## Ca3As2P (space group P-62m), mobile holes (h⁺)
r²SCAN + SOC results
remark: The undoped crystal's own electrons and holes change the coefficient by 10 μV/K or more up to 10¹⁹ per cm³ at 300 K, up to 10²⁰ at 600 K and up to 10²⁰ at 900 K, and the second set's often at heavier doping and lower temperature too. Those values, of which some even have their sign reversed, hang on the gap, and on giving electrons and holes the same relaxation time. r2SCAN usually makes a gap too narrow. HSE06 gives these bands a gap of 0.37 eV
maximum PF/τ at 300 K: 4.1 ×10¹⁰ W/(m K² s)
maximum PF/τ at 600 K: 14 ×10¹⁰ W/(m K² s)
maximum PF/τ at 900 K: 24 ×10¹⁰ W/(m K² s)

## Ge2N2O (space group Cmc2_1), uniaxial [010] strain of +2%
PBEsol results
remark: doubtful
hole effective mass (harmonic mean over directions): 1.404 m_e

## Cu2Sb-type manganese aluminum germanide, uniaxial [001] strain of +1%
PBEsol+SOC results
mean density of states in a window of roughly ±0.2 eV centred on E_F: 0.429 states/eV per atom
largest local magnetic moment (spin contribution): 2.161 Bohr magnetons
largest single-atom μ_orb (magnitude): 0.023 Bohr magnetons
measured: unstrained MnAlGe (P4/nmm): ordered moment 1.4 μB (powder, for Mn, neutron diffraction)

## Al3.5Bi0.5C3 (space group R-3m), randomly mixed alloy
r2SCAN results
remark: The cell didn't keep the structure that is given, since its atoms moved up to 0.9 Å from their sites, so its values are those of a distorted form
E_mix: 125.7 meV/atom
regular-solution interaction parameter: 2.012 eV per shared site
calculated density: 4.30 g/cc
V/V_Vegard − 1: 3.3 %

## C3H6N8 (space group P-1), at 1 GPa
DSH results
calculated E_g: 6.9 eV

## hafnium triselenide (001) with a monoclinic alumina (100) overlayer
r²SCAN+rVV10 results
work of separation (WoS): 0.35 J/m^2
shortest interatomic distance across the interface: 3.24 Å
interface dipole: 0.24 eV

## Fe2MnSi (space group P4/mmm)
r2SCAN results
ω_p: 2.90 eV
root-mean-square Fermi velocity: 3.64 ×10⁵ m/s
ρ·λ: 22.3 ×10⁻¹⁶ Ω m²
smallest principal plasma frequency: 2.80 eV
maximum plasma energy ħω_p: 2.96 eV
resistivity–mean free path product along the best axis: 21.8 ×10⁻¹⁶ Ω m²

## La2Ir2Cu (space group Immm)
PET-OMat-S (machine-learned potential) results
enthalpy of formation: -0.6 eV/atom

## HfMnFe (space group Imma)
r2SCAN results
elastic stiffness constant C11: 206 GPa
elastic stiffness constant C12: 44.6 GPa
elastic stiffness constant C13: 84.9 GPa
elastic stiffness constant C22: 282 GPa
elastic stiffness constant C23: 92.2 GPa
elastic stiffness constant C33: 243 GPa

## VMoP2 (space group P63/mmc), on the lattice of MnMoP2
LDA results
calculated E_g: 0.0 eV

## BaPt2Ga2 (space group P4/nmm)
r2SCAN results
resistivity × MFP, worst axis: 44.4 ×10⁻¹⁶ Ω m²

## TiCd2 (space group P4/nmm), on the lattice of TiAg2
OFR2 results
mean density of states in a window of roughly ±0.2 eV centred on E_F: 0.640 states/eV per atom